First-principles data

Sr3Ir (Pnma)
functional: vdW-DF-cx
density: 5.61 g/cm³
decomposition energy ΔEd (compound minus competing phases): 11 meV/atom
DOS at the Fermi level: 0.57 per eV per atom

Zn2Ru3La5 (I213)
functional: r2SCAN meta-GGA
shear modulus μ: 19.1 GPa
elastic modulus (E): 52.7 GPa
Poisson's ratio: 0.38
density: 7.83 g/cm³
hydrostatic bulk modulus: 73.3 GPa
universal anisotropic index: 0.40

Bi12GeO20 (I23)
functional: vdW-DF3-opt2
bulk modulus B: 61 GPa
observed: bulk modulus = 63 GPa (powder, synchrotron X-ray diffraction under pressure)

Ca3Au on amorphous ZrO2
functional: r²SCAN with HSE06 band edges
remark: a learned potential made the glass; doubtful
p-type Schottky barrier: 4.32 eV

SnFeMnTi (F-43m)
functional: r2SCAN meta-GGA
imaginary part of the interband dielectric function at 3 eV: 13
imaginary part of the interband dielectric function at 5 eV: 9.8

Ag2Rb3CsPAs (Pm)
functional: r2SCAN meta-GGA
cell volume per atom: 33.3 Å3/atom

ordered W0.5Mo0.5S2 (Cmm2), two-dimensional crystal, number of layers: 4
functional: HSE06+D3(BJ)
E_vac − E_CBM: 4.08 eV

K2Hg3IrO6 (C2/m)
functional: r2SCAN meta-GGA
electronic DOS at the Fermi energy: 0.087 per eV per atom

Ru2TaTi (Fm-3m)
functional: r2SCAN meta-GGA
bulk modulus B: 251 GPa

PbxGe1−xTe (x = 0.886) (Fm-3m), random substitutional alloy
functional: HSE06 hybrid DFT
calculated band gap Eg: 1.21 eV

Co5V4 (I4/mmm)
functional: r2SCAN meta-GGA
average QTAIM charge of V: 0.75 e
average QTAIM charge of Co: -0.60 e

ordered In0.5Ga0.5S (P21/m), (010) in-plane biaxial strain of +1.6%
functional: DFT-LDA
lowest zone-centre optic mode frequency (negative when imaginary): 35.77 cm-1